rock-salt americium(II) oxide by r²SCAN -> formation energy -2.79 eV per atom
monoclinic molybdenum(IV) oxide (#14) by HSEsol -> lattice constant a 5.485 Å, lattice constant b 4.830 Å, lattice constant c 5.584 Å, cell angle β 120.04 degrees; vs expt.: a = 5.61, b = 4.85, c = 5.62 Å (monoclinic MoO2, powder, P21/c setting, XRD Rietveld refinement, on the paper's own axes)
FeMnLa3S7 (#173) by r²SCAN -> largest spin moment within a sphere 4.23 μB, mean spin splitting in the top 1 eV of filled states 0.020 eV, mean spin splitting in the bottom 1 eV of empty states 0.004 eV, best other order less best altermagnet 11 meV per magnetic atom
zinc nitride fluoride (Zn2NF) (#33), holes by r2SCAN with spin–orbit coupling -> Seebeck coefficient at 900 K (doping 1e+18 per cm³) 820 μV/K, Seebeck coefficient at 900 K (doping 1e+19 per cm³) 621 μV/K, Seebeck coefficient at 900 K (doping 1e+20 per cm³) 423 μV/K, Seebeck coefficient at 900 K (doping 1e+21 per cm³) 223 μV/K
WPd9Cu2 (P4/mmm) by r²SCAN -> states at Fermi level with spin-orbit coupling 0.85 per eV per atom
Cd5S2Se3 (R-3m) by optB88-vdW (remark: doubtful: it includes the strain energy of another functional's geometry) -> formation energy -0.56 eV per atom
ZnBaF6 (#166) by r2SCAN shifted to the HSE06 gap -> refractive index at 589 nm (across c) 2.76, refractive index at 589 nm (along c) 3.08
InAl3P3Sb (R3m), (11-20) surface, 8.1 Å film by HSEsol -> surface ionization energy 5.59 eV
alpha-NaFeO2-type HfSrN2 (#166) by GW (G₀W₀@r2SCAN) -> calculated band gap 1.18 eV
ordered In0.8Ga0.2As (#44), [100] axis strained uniaxially by -2% by PBEsol -> energy relative to the unstrained cell 2.708 meV/atom, uniaxial stress, positive in tension -1.618 GPa
AlZnBO4 (#82) by r2SCAN+D3(BJ)-ATM -> calculated band gap 4.77 eV
SrNaP (#189) by HSE06 -> calculated band gap 2.04 eV